LiZnAs (F-43m, 12 atoms per cell, powder) | experimental | volume of the conventional unit cell 209.6 Å³, or 17.47 Å³ per atom
Na2MgPO4F (Pbcn, 72 atoms per cell, diffraction) | experimental | volume of the conventional unit cell 847.9 Å³, or 11.78 Å³ per atom